Simulation summary

Mn4SnSe8 in F-43m by DFT-r2SCAN -> density ρ 5.25 g/cm^3, energy above the lowest-energy combination of other phases 51 meV per atom, atomisation energy per atom 3.45 eV atom⁻¹, electronic density of states at the Fermi level N(EF) 0.41 per eV per atom
Ti3NiZn2 intermetallic in P4mm by DFT-r2SCAN -> density of states at the Fermi level 0.53 per eV per atom
W3B2 (tungsten boride) in Immm by DFT-r2SCAN -> ρλ along the worst axis 14.8 ×10⁻¹⁶ Ω m²
gallium nitride (GaN), F_i-F_N associate by DFT-HSE06 (remark: shallow levels aren't counted) -> only thermodynamically stable charge state 1 e
beta-silicon carbide, r²SCAN-relaxed geometry by r²SCAN with independent particles and G0W0's gap, at long wavelengths -> refr. index 2.44, Δn 0.000; vs measured: refractive index 2.64 (β (zincblende)); SiC (6-layer polytype, P63mc): size of the birefringence 0.043 (at 589 nm, Thibault's sodium-light value)
LiSrBi intermetallic in Pnma, (100) surface, t_film = 12.1 Å by DFT-HSE06 -> surface ionisation energy 4.00 eV
Ca2OTe in P4/nmm by PET-OMAD-S (machine-learned potential) -> lowest optical phonon frequency at Γ (imaginary shown as negative) 59.23 cm^-1
Ti2GeC MAX phase by vdW-DF3-opt2 -> C33 301 GPa, C44 124 GPa, C66 107 GPa
In3BP4 in Amm2 by PET-OMat-S (machine-learned potential) -> lowest optical phonon frequency at Γ (imaginary shown as negative) 29.71 cm^-1
NaInSb in P1, Te substituting for Sb (8-fold site), 1 in 12 by DFT-HSE06 -> calculated maximum gap around the Fermi energy 0.207 eV, calculated energy of the lowest unoccupied state relative to the highest occupied state 0.000 eV
HoNiZnSi2 (holmium nickel zinc silicide) in I-4m2, (114) surface, spin polarization neglected by DFT-r2SCAN -> surface energy γ 1.60 J m⁻²
P-3m1 PtS2(0001) grown on R-3m RbErO2(0001) by r²SCAN+rVV10 with HSE06 band edges (remark: 4f levels left out) -> valence band lineup (PtS2 measured from RbErO2) -0.175 eV, conduction band lineup (PtS2 measured from RbErO2) -4.07 eV